Computed values

| crystal | space group | system | method | remark | result | measured |
|---|---|---|---|---|---|---|
| Cs3MnCl5 | I4/mcm, No. 140 | - | r2SCAN+rVV10 | - | calculated density 3.46 g/cm^3; energy above the convex hull of competing phases 13 meV atom⁻¹; atomisation energy per atom 3.53 eV per atom | density = 3.35 g/cm³ (Cs3CoCl5 type, directly measured) |
| Be3CrO6 | P31m, No. 157 | - | r²SCAN | - | enthalpy of formation -2.3 eV per atom | - |
| EuOs2Ge2 | I4/mmm, No. 139 | - | r²SCAN | - | modulus of elasticity 160 GPa | - |
| CuZn3 | Pnma, No. 62 | - | PBEsol | - | mean linear thermal expansion coefficient at 300 K (full QHA, PBEsol) 24.1 ×10⁻⁶ K⁻¹; proportion of the positive thermal expansion contribution cancelled by negative-Grüneisen phonons at 300 K in PBEsol 0.0 % | - |
| monazite-type bismuth(III) phosphate | - | - | HSE06 | - | calculated minimum direct energy gap 5.44 eV | - |
| LaCBr | C2/m, No. 12 | - | r2SCAN+rVV10 | - | magnetization M 0.0 μB per atom | - |
| Mn2TeO6 | P42/mnm | - | r2SCAN+rVV10 | - | enthalpy of formation -1.7 eV per atom | - |
| Li7NbO4F4 | Fmm2, No. 42 | - | at 0 K, r2SCAN | - | maximum rij^S 32.75 pm/V; clamped n³r along the optimal direction 186.5 pm/V; largest clamped electro-optic figure of merit n³r/ε with ε along the field 6.36 pm/V | - |
| BaCaSi | P4/nmm, No. 129 | - | PBE | - | calculated band-gap energy 0.0 eV | - |
| Sb2Se3 (antimony(III) selenide) | Pnma, No. 62 | 2D sheet, 2-layer slab | LDA | - | harmonic mean of the directional hole effective masses 0.743 m0 | - |
| NaCu5S3 | P6322 | - | r²SCAN | - | calculated density 4.98 g/cm^3; energy above the convex hull of competing phases -13 meV atom⁻¹; total density of states (TDOS) at EF 0.06 per eV per atom | - |
| Li2CdSb | Fm-3m | - | r²SCAN | - | calculated band-gap energy 0.0 eV | - |
| MgZn3S3Se | R3m, No. 160 | - | PBE | - | cell length a 3.946 angstrom; unit-cell edge length c 38.69 angstrom; calculated density 3.778 g/cm^3; avg. NN distance rNN 2.387 angstrom | - |
| Tl2SrF4 | Pbam, No. 55 | - | PBE | - | atomic volume 23 A^3/atom | - |
| Cu2SiO3 | Cmc21 | - | PET-OMAD-S (machine-learned potential) | - | atomic volume 12 A^3/atom | - |
| WRe3C | P-6m2 | - | r²SCAN | - | calculated density 19.13 g/cm^3; energy above the convex hull of competing phases 91 meV atom⁻¹; atomisation energy per atom 7.62 eV per atom; total density of states (TDOS) at EF 0.62 per eV per atom | - |
| AgPO3 (silver metaphosphate) | P21/c, No. 14 | - | r2SCAN+rVV10 | - | magnetization M 0.0 μB per atom | - |
| RbInS2 | I-42d, No. 122 | (110)-oriented surface, 7.8 Å thick film | PBEsol | - | calculated minimum direct band gap 2.076 eV | - |
| LiNb2Se4 | R-3m, No. 166 | - | r2SCAN+rVV10 | - | enthalpy of formation -1.1 eV per atom | - |
| SrNiSi | P63/mmc | - | r²SCAN | - | calculated density 4.49 g/cm^3; atomisation energy per atom 4.13 eV per atom; total density of states (TDOS) at EF 1.00 per eV per atom | - |
| 3R-WS2 | R3m | sheet, 1 layer | PBE+D3(BJ) | - | energy of cleavage 0.5 J m⁻² | - |
| SrCa2SnO | P4/mmm, No. 123 | - | r²SCAN | - | calculated band-gap energy 0.0 eV | - |
| wurtzite CdSe | P63mc | - | Stillinger-Weber (force field) | without LO-TO splitting | highest optical phonon frequency at Γ 260 cm-1 | - |
| TaVO5 | Pm, No. 6 | - | LDA | - | atomic volume 12 A^3/atom | TaVO5 (Pnma): volume = 16.19 Å³/atom (diffraction) |
| CoNi2H2 | Immm, No. 71 | - | r²SCAN | - | calculated density 8.07 g/cm^3; atomisation energy per atom 3.68 eV per atom; total density of states (TDOS) at EF 0.505 per eV per atom | - |
| Cu4SnAs4 | P-43m | - | r²SCAN | - | average DOS within approximately ±0.2 eV of the Fermi level 0.486 states/eV per atom | - |
| TlCl | P63/mmc | - | r²SCAN | - | atomic volume 33 A^3/atom | TlCl (Pm-3m): volume = 29.68 Å³/atom (diffraction) |
| rock-salt TiC | Fm-3m | - | PBEsol | - | resistivity of a square wire of width 8 nm at 300 K 35.2 micro-ohm cm | - |
| TiNb2Ru3 | P4/mmm | - | LDA | doubtful: it includes the strain energy of another functional's geometry | enthalpy of formation -0.4 eV per atom | - |
| PtAuSn8 | C222 | (010) surface, 5.9 Å film | PBE | doubtful | average DOS within approximately ±0.2 eV of the Fermi level 0.199 states/eV per atom | - |
| body-centered cubic barium metal | - | under uniaxial strain of -2.4% in the [111] direction | PBEsol | - | atomic volume 57 A^3/atom | unstrained Ba (Im-3m): volume = 63.44 Å³/atom (300 K, diffraction) |
| TaNbW2 | P4/mmm | - | PBEsol | - | atomic volume 16 A^3/atom | - |